{"compound": "cubic Fe1 Si1 V6", "space_group": "Pm-3", "method": "DFT (r2SCAN)", "V/N [Å3/atom]": 13}
{"compound": "rhombohedral Co3 Ge2 S2", "space_group": "R-3m", "method": "DFT (PBEsol)", "V/N [Å3/atom]": 13}
{"compound": "hexagonal Na1 Sb3 Zn4", "space_group": "P63/mmc", "method": "r2SCAN+rVV10", "V/N [Å3/atom]": 24, "measured": "volume = 24.94 Å³/atom (295 K, diffraction)"}
{"compound": "LuRh2 Laves phase", "method": "DFT (r2SCAN)", "V/N [Å3/atom]": 17, "measured": "volume = 16.58 Å³/atom (diffraction)"}
{"compound": "monoclinic C8H6CuN8", "space_group": "C2/c", "method": "r2SCAN+rVV10", "V/N [Å3/atom]": 12}
{"compound": "Ca2RuN2", "space_group": "C2/m", "method": "DFT (r2SCAN)", "V/N [Å3/atom]": 16}
{"compound": "LiZrSe2", "space_group": "P-3m1", "method": "DFT (PBEsol)", "V/N [Å3/atom]": 19}
{"compound": "orthorhombic Al5 Cu5 La2", "space_group": "Pmmm", "method": "DFT (r2SCAN)", "V/N [Å3/atom]": 17}